Simulation summary

Crystal  Symmetry  Case  Theory  Remark  Result  measured
rhombohedral Y₃Ni₈Ag  R3m  -  DFT (r2SCAN)  -  Y 4d projected DOS at the Fermi level (states/eV per Y atom) 0.34; Ni 3d projected DOS at the Fermi level (states/eV per Ni atom) 0.71; Ag 4d projected DOS at the Fermi level (states/eV per Ag atom) 0.032  -
rhombohedral CdHgSeTe  R3m  +1% biaxial strain parallel to (0001)  DFT (r2SCAN)  -  lowest zone-center optical phonon frequency (negative if imaginary) 19.62 cm⁻¹  -
orthorhombic CoSbO₄  Cmmm  -  r²SCAN+U  -  avg. Bader charge (Co) 1.61 e; avg. Bader charge (Sb) 3.11 e; avg. Bader charge (O) -1.18 e  -
tetragonal Rb₄RuO₄  I4/m  -  DFT (r2SCAN)  -  m*_DOS (electrons) 18 m0; conduction-band effective DOS at room temperature 1.9e+21 cm⁻³; ΔE to next CB (same spin) 0.68 eV; m_dh* 34 m0; N_v at room temperature 5e+21 cm⁻³; energy offset ΔE to the next same-spin valence band 0.00 eV  -
monoclinic NbSeCl₃  P2/c  niobium-site vacancy  r²SCAN+rVV10 with HSE06 band edges  -  unpaired-spin count for q = 0 1; unpaired-spin count for q = -1 0.00; unpaired-spin count for q = -2 1  -
tetragonal Al₂SnTe  I4̄2d  temperature: 300 K  r²SCAN+rVV10  -  cubic anharmonicity of the forces at classical thermal amplitudes as a percentage of the harmonic term 18; four-phonon percentage of the total scattering rate of heat-carrying phonons 14; percent of lattice heat conduction due to interband phonon tunneling 1  -
tetragonal InGaN₂  I4̄2d  -  hybrid DFT (HSE06)  -  calculated min. direct gap 1.50 eV  In0.5Ga0.5N (alloy, wurtzite, P63mc): band gap 1.75 eV (film, 295 K, optical absorption)
ZrSi2 on Si(001), with segregated Se  -  -  DFT (r2SCAN)  -  specific interfacial energy 0.82 J/m^2  -
NbVCo2Ge2  Pm  Ir substituting for Co (site 1 of 8), 1 in 16  DD-PBE0  -  calculated largest gap near E_F 0.989 eV; calculated occupied-unoccupied gap 0.989 eV  -
amorphous silicon-oxygen (33.3 at.% Si and 66.7 at.% O)  -  cobalt interstitial defect, site-to-site average  hybrid DFT (HSE06)  this method missed its lab check; a learned potential made the glass; HSE06 spreads holes too much in silica  vertical charge transition level above the VBM, charge +2 to +1 3.46 eV; vertical CTL (+2 → +1) depth from the CBM 4.03 eV; vertical charge transition level above the VBM, charge +1 to +2 1.33 eV; vertical CTL (+1 → +2) depth from the CBM 6.16 eV; vertical charge transition level above the VBM, charge +1 to 0 7.12 eV; vertical CTL (+1 → 0) depth from the CBM 0.37 eV  -
rhombohedral CsReCl₆  R3̄  -  DFT (r2SCAN)  -  Curie temperature 179 K; molecular-field ordering temperature 246 K; θ_CW 246 K; spin-wave bandwidth 125 meV  -
La3Pd13B2  P6/mmm  -  DFT (r2SCAN)  -  d_NN(Pd–B) 2.17 Å; distance between nearest palladium atoms 2.72 Å; d_NN(La–Pd) 3.11 Å  -